Computed values

Formula, Symmetry, Case, Functional, Volume [Å³ per atom], observed
AlGa₃As₂Sb₂, Cmm2, -, PET-OMAD-S (machine-learned potential), 25.6, -
Ga₄Mg₇La₃, C2/m, -, r2SCAN meta-GGA, 23.9, -
LaMn3AlN4, P42/m, -, r2SCAN meta-GGA, 12.0, -
In₃AgAu₃Sb₂, C222₁, -, DFT (PBEsol), 23.5, -
MgSnF6, Fm-3m, at 8 GPa, DFT (PBEsol), 14.2, -
Mg4Sc5Ni, P4/mmm, -, HSE06 hybrid DFT, 21.9, -
K2HfSe3, Cmcm, -, r2SCAN+rVV10, 31.4, -
Nb₂CeCaO₈, C2, -, DFT (PBEsol), 12.3, -
IrB₃, P6₃/mmc, -, r2SCAN meta-GGA, 8.5, -
Au₄Pt₂Pd₃, C2/m, -, r2SCAN meta-GGA, 16.1, -
C₆H₃Br₃, C2/c, -, HSE06+D3, 17.0, -
K₂Nd(NO₃)₅·2H₂O, Fdd2, -, r2SCAN meta-GGA, 12.6, -
CaSrBa₂S₄, P2/m, -, DFT (PBEsol), 28.0, -
Ni₄Au₂Pt, Cmmm, -, MACE-MPA-0 (machine-learned potential), 14.1, -
β-Pt₃Nb, -, -, r2SCAN meta-GGA, 15.7, volume 15.35 Å³/atom (diffraction)
Sc6Bi2P, P-62m, -, SCAN+rVV10, 22.1, -
tungsten(V) oxytribromide, C2/m, -, rVV10, 25.2, -
Zn₈Pd, I4/mmm, -, MACE-MPA-0 (machine-learned potential), 14.6, -
InMo₂C, P-6m2, -, HSE06 hybrid DFT, 14.2, -
GaTa, Cmcm, -, PET-OMAD-S (machine-learned potential), 16.0, -
Ca4PBr5, C2/m, -, HSE06 hybrid DFT, 31.3, -
Zn₂Hf₂Sc, Cmcm, -, r2SCAN meta-GGA, 18.9, -
rhombohedral graphite (carbon), R-3m, -1% axial strain in the [11-20] direction, SCAN+rVV10, 8.6, unstrained C (R-3m): volume 8.74 Å³/atom (diffraction)
hafnium(IV) oxide, P4₂/nmc, -, r2SCAN meta-GGA, 11.1, HfO2 (P21/c): volume 11.53 Å³/atom (diffraction)